DFT results

| formula | symmetry | measured | theory | result |
|---|---|---|---|---|
| Ba3 Mn1 O9 Ti2 | No. 164 | - | HSE06 | sizes of the largest moments within atomic spheres (Mn) 2.67 μB |
| Mg30 O32 V1 Zn1 | No. 123 | - | HSE06 | sizes of the largest moments within atomic spheres (V) 2.23 μB |
| Fe1 Mn1 O4 | No. 13 | - | HSE06 | sizes of the largest moments within atomic spheres (Fe) 3.56 μB; sizes of the largest moments within atomic spheres (Mn) 2.70 μB |
| Y6SnSe4 | Cmcm | - | HSE06 | sizes of the largest moments within atomic spheres (Y) 0.10 μB |
| Fe1 Ge2 Li1 O6 | No. 15 | Fe1 Ge2 Li1 O6 (P21/c): ordered moment = 4.48 μB (for Fe, at 1.5 K, by neutron diffraction) | HSE06 | sizes of the largest moments within atomic spheres (Fe) 3.98 μB; sizes of the largest moments within atomic spheres (O) 0.12 μB |
| Al1 Fe1 Hf1 Rh1 | No. 216 | - | HSE06 | sizes of the largest moments within atomic spheres (Fe) 1.00 μB |
| Ag2 O5 Se1 | No. 58 | - | HSE06 | sizes of the largest moments within atomic spheres (O) 0.37 μB; sizes of the largest moments within atomic spheres (Ag) 0.28 μB |
| Fe1 O6 Sr2 W1 | No. 2 | Fe1 O6 Sr2 W1 (P21/c): ordered moment = 3.86 μB (for Fe, 10 K, neutron powder diffraction) | HSE06 | sizes of the largest moments within atomic spheres (Fe) 3.46 μB |